| Formula | Symmetry | Case | Functional | Remark | Result | experiment |
|---|---|---|---|---|---|---|
| C4H8Cl3NO | Cc | - | r²SCAN+rVV10 | - | hole eff. mass (b direction) 4.7 m₀; effective mass of holes at an angle of 22° to [10−1] 5.2 m₀; effective mass of holes at an angle of 2° to [101] 8.6 m₀ | - |
| SrCaMgAg | F-43m, #216 | - | r2SCAN | - | ε<sub>1</sub> at 633 nm -3.3; imaginary part of the dielectric constant at a wavelength of 633 nm 7.5 | - |
| Chevrel-phase CuMo<sub>3</sub>S<sub>4</sub> | P-1, #2 | - | HSE06 | - | calculated E<sub>gap</sub> 0.00 eV | - |
| KGdPdO<sub>3</sub> | C2/m, #12 | absolute temperature 300 K | r2SCAN | - | median v<sub>g</sub> of heat-carrying phonons along the κ<sub>max</sub> direction 2.6 km s⁻¹; median phonon lifetime (heat-carrying modes, κ<sub>max</sub> direction) 11 ps | - |
| MoGe2 | Pnma | - | r2SCAN | - | localized surface plasmon resonance quality factor −ε<sub>1</sub>/ε<sub>2</sub> at 1064 nm 0.00; optical reflectance for 1064 nm light 43 %; reflectance contrast between polarisations at 1064 nm 7 points | - |
| RbZr<sub>5</sub>Ta<sub>2</sub>N<sub>8</sub> | R-3m, #166 | - | r2SCAN | - | ΔH<sub>f</sub> -1.57 eV atom⁻¹ | - |
| bcc Ti | - | - | r2SCAN | - | mean atomic volume 17.2 Å³/atom | volume 17.68 Å³/atom (298 K, diffraction) |
| PtAg | P-3m1, #164 | - | optPBE-vdW | - | electronic density of states near the Fermi level (within about 0.2 eV) 0.726 states/eV per atom; average v<sub>F</sub> 5.101 10⁵ m/s | - |
| Fr<sub>2</sub>KH<sub>3</sub> | Immm, #71 | - | r²SCAN+rVV10 shifted to the HSE06 gap | - | real part of the refractive index for E ∥ a at 589 nm 1.83; refractive index n<sub>b</sub> at 589 nm 1.84; real part of the refractive index for E ∥ c at 589 nm 1.83 | - |
| CrSiSe<sub>2</sub>F | P4/mmm, #123 | - | r2SCAN | - | principal EFG component V<sub>zz</sub> at the Cr site -0.32 ×10²¹ V/m²; Cr quadrupolar asymmetry parameter η<sub>Q</sub> 0.00; unsigned quadrupole coupling constant (QCC) of Cr 1.17 MHz; highest nuclear quadrupole resonance frequency of chromium 0.585 MHz; principal EFG component V<sub>zz</sub> at the Si site 4.62 ×10²¹ V/m²; Si quadrupolar asymmetry parameter η<sub>Q</sub> 0.00 | - |
| NaBiCd2Cl8 | P2/m | - | r²SCAN+rVV10 | - | unsigned quadrupole coupling constant (QCC) of Bi 150 MHz; highest nuclear quadrupole resonance frequency of bismuth 24.9 MHz; principal EFG component V<sub>zz</sub> at the Cd site -1.94 ×10²¹ V/m²; Cd quadrupolar asymmetry parameter η<sub>Q</sub> 0.25 | - |
| Ca<sub>2</sub>Cu<sub>2</sub>Al | C2/c, #15 | - | r2SCAN | - | absorptive part of the interband relative permittivity at 3 eV 4.0; absorptive part of the interband relative permittivity at 5 eV 4.9 | - |
| Ru<sub>2</sub>Al<sub>3</sub> | I4/mmm, #139 | ε_[100] = +1%, uniaxial | r2SCAN | without LO-TO splitting | top zone-centre optical mode 418 cm^-1 | - |
| CaRe<sub>3</sub>(OH)<sub>3</sub>S<sub>4</sub>·3H<sub>2</sub>O | P-3, #147 | - | HSE06 | - | calculated minimum direct band gap 3.47 eV; calculated band gap including spin-orbit coupling 3.32 eV; calculated lowest direct bandgap including spin-orbit interaction 3.35 eV | - |